Ho2Ge2O7 (cubic pyrochlore, Fd-3m, Z = 8, powder XRD) | experimental | conventional cell volume 969.5 Å³
Mg(AlGe)2 (P-3m1, 5 atoms per cell, X-ray powder diffraction) | experimental | conventional cell volume 99.63 Å³
C6H6ON2S2 (P21, 34 atoms per cell, 203 K, diffraction) | experimental | conventional cell volume 400.8 Å³
PbBrF (P4/nmm, 6 atoms per cell, diffraction) | experimental | conventional cell volume 132.6 Å³
Ni2MnSb (L2_1, Fm-3m, 16 atoms per cell) | experimental | conventional cell volume 216 Å³
CaHI (PbFCl type, P4/nmm, Z = 2) | experimental | conventional cell volume 147.3 Å³
SrGa2Ge2O8 (P21/c, Z = 4, diffraction) | experimental | conventional cell volume 762.9 Å³
MnPH7C3NO5 (P21/c, 72 atoms per cell, 293 K, diffraction) | experimental | conventional cell volume 668.1 Å³
Cu3AsSe4 (I-42m, 16 atoms per cell, 298 K) | experimental | conventional cell volume 339.9 Å³
H6C6Br3N (P21/m, Z = 2, 133 K, diffraction) | experimental | conventional cell volume 448.1 Å³
CeAgAs2 (Pbcm, Z = 8, diffraction) | experimental | conventional cell volume 701.8 Å³
TiNiSb (F-43m, 12 atoms per cell, diffraction) | experimental | conventional cell volume 203.1 Å³
ZnCr2O4 (cubic spinel, Fd-3m, Z = 8) | experimental | conventional cell volume 573.9 Å³
C16H24Cl4CuN2 (C2, Z = 2, 293 K, diffraction) | experimental | conventional cell volume 1058 Å³
NbCr2 (MgZn2 type, P63/mmc, Z = 4) | experimental | conventional cell volume 170 Å³
Tm2SO2 (P-3m1, 5 atoms per cell, diffraction) | experimental | conventional cell volume 79.14 Å³